First-principles data

intermetallic CrMnIr2 in P4/mmm
functional: r2SCAN with spin–orbit coupling
spin magnetisation: 0.09 T

Fr2AgScCl6 in Fm-3m
functional: HSE06
theoretical least direct gap: 4.95 eV
theoretical band gap with spin-orbit coupling: 4.88 eV
theoretical least direct gap with spin-orbit coupling: 4.92 eV

yttrium thorium protactinium arsenide (YThPaAs4) in I212121
functional: r2SCAN+rVV10
formation energy: -1.44 eV per atom

phi-AgIn2 in I4/mcm
functional: PBEsol
density of states within about 0.2 eV of the Fermi level: 0.399 states/eV per atom

titanium tin oxide (TiSn3O5) in P2/c
functional: r2SCAN+rVV10
density: 5.92 g/cm³
energy above competing phases: 39 meV/atom
cohesive energy: 5.35 eV/atom

Ba4Mn2TaSbO11F in Cm
functional: r2SCAN
volume: 13.8 Å³ per atom

cobalt telluride (Co2Te) in Cmcm
functional: HSE06
theoretical band gap: 0.00 eV

KNaNbOF5 in P4/nmm
functional: r2SCAN
field gradient Vzz (K): 0.44 ×10²¹ V/m²
field gradient's asymmetry (K): 0.00
quadrupole coupling size (K): 0.646 MHz
highest NQR line (K): 0.323 MHz
field gradient Vzz (Na): -0.67 ×10²¹ V/m²
field gradient's asymmetry (Na): 0.00

HfZrPt2S6Se2 in Cm
functional: revTPSS
remark: doubtful
mean electron effective mass: 0.57 electron masses

CaClI in C2/m
functional: rev-vdW-DF2
volume: 34.2 Å³ per atom

O3-type NaCrO2
functional: r2SCAN+U
formation energy: -2.27 eV per atom
observed: formation enthalpy -876.5 kJ/mol (298 K, Kubaschewski's thermochemical tables)

C5H5AgO4 in C2/c
functional: r2SCAN+rVV10
mean Bader basin volume (Ag): 19.9 Å³
mean Bader basin volume (H): 6.3 Å³
mean Bader basin volume (C): 6.9 Å³
mean Bader basin volume (O): 15.1 Å³

tetragonal TaP(001) covered by hexagonal RhTe(10-10)
functional: r2SCAN+rVV10
shortest distance across: 2.41 Å
contact potential: 0.232 eV

Ta6Zn7 in R-3m
functional: r2SCAN with the coupling to phonons
Sommerfeld coefficient γ in r2SCAN: 11.79 mJ/(mol K²)

Li8GeO6 in P63cm, start: r²SCAN
functional: GW (G₀W₀@r2SCAN)
theoretical band gap: 7.08 eV

LaYPt2Ge4 in Immm
functional: r2SCAN
electrons per atom (filled shells, La 5d): 2.1
band centre from the Fermi level (filled shells, La 5d): -2.61 eV
electrons per atom (filled shells, La 4f): 0.2
band centre from the Fermi level (filled shells, La 4f): -1.83 eV
electrons per atom (filled shells, Y 4d): 2.2
band centre from the Fermi level (filled shells, Y 4d): -3.19 eV